Computed values

r2SCAN predicts that RhLa2Ba (R-3m) has a total magnetic moment per atom of 0.0 μB per atom.
r2SCAN+U+rVV10 gives VCaCs2Cl6 (Fm-3m) a total magnetic moment per atom of 0.0 μB per atom.
r2SCAN+U+rVV10 predicts that MnNi2Cl6 (C2/m) has a total magnetic moment per atom of 0.0 μB per atom.
r2SCAN gives NpRh2Rb2S6 (C2/m) a total magnetic moment per atom of 0.0 μB per atom.
r2SCAN gives ordered Hf0.5Ti0.5W2Au (Pmma) a total magnetic moment per atom of 0.0 μB per atom.
r2SCAN predicts that PuU3N4 (Cmmm) has a total magnetic moment per atom of 0.4 μB per atom.
r2SCAN+U predicts that CoZnCa3O6 (C2/c) has a total magnetic moment per atom of 0.0 μB per atom.
PBEsol predicts that delafossite CuSmO2 has a total magnetic moment per atom of 1.2 μB per atom.
TM predicts that orthorhombic CuGeO3 has a total magnetic moment per atom of 0.2 μB per atom.
r2SCAN gives CuBF5 (C2/c) a total magnetic moment per atom of 0.0 μB per atom.
r2SCAN+rVV10 predicts that NbLaGe3 (P63/mmc) has a total magnetic moment per atom of 0.0 μB per atom.
r2SCAN+rVV10 gives Ta8Nb8InSe6S (Pmm2) a total magnetic moment per atom of 0.0 μB per atom.
r2SCAN+rVV10 gives AuNpI5 (C2/c) a total magnetic moment per atom of 0.0 μB per atom.
r2SCAN gives In3TiZr5 (P63/mcm) a total magnetic moment per atom of 0.0 μB per atom.
r2SCAN+rVV10 gives beta-Li3AsO4 a total magnetic moment per atom of 0.0 μB per atom.
HSE06 gives Fe2S3 (R-3) a total magnetic moment per atom of 0.4 μB per atom.
r2SCAN+rVV10 gives PaIn2I4Cl2 (C2/m) a total magnetic moment per atom of 0.1 μB per atom.
r2SCAN+U gives Ru3Fe6Sr18O34 (C2/m) a total magnetic moment per atom of 0.0 μB per atom.
r2SCAN+rVV10 predicts that half-Heusler BiPtYb has a total magnetic moment per atom of 0.0 μB per atom.
r2SCAN+rVV10 predicts that perovskite BiSrO3 has a total magnetic moment per atom of 0.0 μB per atom.
r2SCAN gives Ni3Fe2La (P6/mmm) a total magnetic moment per atom of 1.2 μB per atom.
r2SCAN+rVV10 predicts that RuI2 (P-3m1) has a total magnetic moment per atom of 0.0 μB per atom.
r2SCAN predicts that MnNaTe2 (R-3m) has a total magnetic moment per atom of 1.0 μB per atom.
optB88-vdW gives Co2MnGe (Fm-3m) a total magnetic moment per atom of 1.2 μB per atom. In the lab, it shows a saturation moment per atom of 1.232 μB.
r2SCAN predicts that Zn4NbTi (Pmmm) has a total magnetic moment per atom of 0.0 μB per atom.
r2SCAN gives Ru2AlSi2 (P-3m1) a total magnetic moment per atom of 0.0 μB per atom.
WC predicts that IrMnMoGe (F-43m) (remark: doubtful) has a total magnetic moment per atom of 0.5 μB per atom.
r2SCAN+U predicts that MnK3O4 (I-42m) has a total magnetic moment per atom of 0.0 μB per atom.
r2SCAN gives L12-ordered Pt3Co ([110]–[001] shear strain: +2.4%) a total magnetic moment per atom of 0.8 μB per atom. Measurements on unstrained Co0.25Pt0.75 (Pm-3m) find a saturation moment per atom of 0.7 μB.
HSE06 predicts that Sc4Ca3O8 (R-3m) has a total magnetic moment per atom of 0.0 μB per atom.
r2SCAN gives Hg2AgTlSi2O2F12 (P1) a total magnetic moment per atom of 0.0 μB per atom.
r2SCAN+U predicts that SnNpTlCl6 (P-31c) has a total magnetic moment per atom of 0.4 μB per atom.